Simulation summary

W4AlC3 (P63/mmc); r2SCAN meta-GGA; volumetric mass density 14.13 g cm⁻³; ΔE vs. competing phases 128 meV/atom; cohesive energy 7.33 eV/atom; DOS at E$_{F}$ 0.40 per eV per atom
Nb4WRh (P2/m); r2SCAN meta-GGA; average volume per atom 17 Å^3/atom
C14H11Cl2NO (Cc); r2SCAN+rVV10; energy offset between the first and second valence bands 0.19 eV
CaLaAu3 (Cmcm); r2SCAN meta-GGA; electric field gradient V$_{zz}$ at Ca 0.49 ×10²¹ V/m²; electric field gradient asymmetry η at the calcium nucleus 0.24; absolute value of the nuclear quadrupole coupling constant of calcium 0.484 MHz; maximum calcium nuclear quadrupole resonance (NQR) frequency 0.103 MHz; electric field gradient V$_{zz}$ at La -3.65 ×10²¹ V/m²
Zn$_{4}$SSe$_{2}$Te (I$\bar{4}$2m, no. 121), -1% uniaxial strain along [001]; r2SCAN meta-GGA; unit-cell edge length a 5.732 Å; c 11.28 Å; volumetric mass density 5.190 g cm⁻³; average nearest-neighbour interatomic distance 2.410 Å; minimum distance from Te to its nearest neighbors 2.610 Å; first-shell Te bond distance (max.) 2.610 Å
BeO$_{2}$ (Pa$\bar{3}$, no. 205), +2% biaxial strain in the (001) plane, other dimensions held; HSE06+BSE; lowest direct exciton binding energy 1.919 eV; refractive index at 589 nm including excitonic effects 1.906
Sc$_{4}$RuCo (I422, no. 97); r2SCAN meta-GGA; formation energy from the elements -0.3 eV/atom
Be$_{2}$(BO$_{3}$)I (R$\bar{3}$c, no. 167); r2SCAN meta-GGA; E above hull 0.0 meV/atom; cohesive energy 5.75 eV/atom; volumetric mass density 3.31 g cm⁻³; DFT+SOC formation energy -2.381 eV/atom
FeCo$_{3}$Au$_{3}$ (Cm, no. 8), +1.5% uniaxial strain along [100]; EAM (force field); strain energy per atom 0.367 meV/atom; σ$_{uniaxial}$ (tensile > 0) 0.613 GPa
rocksalt ScS; DFT (PBEsol); calculated band-gap energy 0.0 eV; vs experiment: band gap 0 eV (a metal, no gap)
MnN (Pmmn, no. 59), (101) surface, outermost layer 3 Mn, subsurface 2 N; r2SCAN meta-GGA; change in distance of the outermost Mn atoms from the slab midplane on relaxation -0.28 Å
Y$_{3}$Pd$_{3}$InAl$_{2}$ (Amm2, no. 38); r2SCAN meta-GGA; real part of the relative permittivity at 633 nm -0.86; absorptive part ε$_{2}$ of the complex permittivity for 633 nm light 14
C$_{4}$H$_{10}$CaN$_{2}$O$_{5}$ (P$\bar{1}$, no. 2); r2SCAN+rVV10; elastic tensor component C$_{44}$ 7.9 GPa; elastic tensor component C$_{55}$ 14.2 GPa; elastic tensor component C$_{66}$ 22.5 GPa; elastic tensor component C$_{14}$ 0.7 GPa; elastic tensor component C$_{15}$ -0.3 GPa; elastic tensor component C$_{16}$ 8.0 GPa
VWMo$_{2}$Si$_{8}$ (P4/mmm, no. 123); DFT (PBEsol); lowest Γ-point phonon frequency excluding acoustic modes (imaginary reported as negative) 111.3 cm^-1; phonon resistivity ρ$_{ph}$ perpendicular to c at T = 300 K 17.93 μΩ·cm; phonon-limited electrical resistivity ρ$_{c}$ at 300 K 60.42 μΩ·cm; e-ph coupling constant 0.170; electronic mean free path at T = 300 K 16.57 nm
Ag$_{2}$TlInI$_{4}$ (P2/m, no. 10), on the lattice of Na2TlInI4; HSE06 hybrid DFT; calculated minimum direct band gap 2.579 eV
VAgAl$_{2}$ (P4/mmm, no. 123); HISS+SOC; average volume per atom 15 Å^3/atom
Ir4ZnAl3 (R-3m); r2SCAN meta-GGA; Drude plasma energy ħΩ_p 5.64 eV; root mean square (RMS) electron velocity on the Fermi surface 10.9 ×10⁵ m/s; electrical resistivity times electron MFP 17.3 ×10⁻¹⁶ Ω m²; lowest plasma frequency ω$_{p}$ 5.25 eV; largest intraband plasma frequency 5.82 eV; ρλ along the most favorable axis 16.2 ×10⁻¹⁶ Ω m²
Lu$_{2}$InSn$_{3}$O$_{6}$ (C2/m, no. 12); DFT (PBEsol); average volume per atom 16 Å^3/atom
Cs2HgAlBr5 (I4mm); HSE06 hybrid DFT; calculated minimum direct band gap 4.01 eV; calculated band gap including spin-orbit coupling 3.80 eV; calculated minimum direct band gap with spin-orbit coupling 3.88 eV
CrKr$_{2}$F$_{10}$ (R$\bar{3}$m, no. 166); r2SCAN+rVV10; volumetric mass density 3.06 g cm⁻³; ΔE vs. competing phases 29 meV/atom; cohesive energy 2.15 eV/atom
MgCdSe$_{2}$ (I$\bar{4}$2d, no. 122); r2SCAN+rVV10; calculated minimum direct band gap 2.11 eV
Bi$_{2}$GaO$_{5}$ (C2/c, no. 15), (100) surface, outermost layer half a plane of O, subsurface Bi and, on the other side, outermost layer half a plane of O, subsurface O and Bi; r2SCAN meta-GGA; average surface formation energy 0.61 J/m²; average isotropic surface stress (positive = tensile) 0.8 N/m
P-3m1 TiS2(0001) on P63mc MgTe(10-10); r2SCAN+rVV10 with HSE06 band edges; VBO (TiS$_{2}$ relative to MgTe) 0.40 eV; CBO (TiS$_{2}$ relative to MgTe) -2.10 eV
2H-Si, -1% uniaxial strain along [0001]; GFN1-xTB (tight binding) (remark: without LO-TO splitting); maximum zone-center phonon frequency (no LO-TO splitting) 442 cm^-1; vs experiment: unstrained Si (4-layer polytype, P63/mmc): highest zone-centre phonon 516 cm⁻¹ (powder, Raman at room temperature)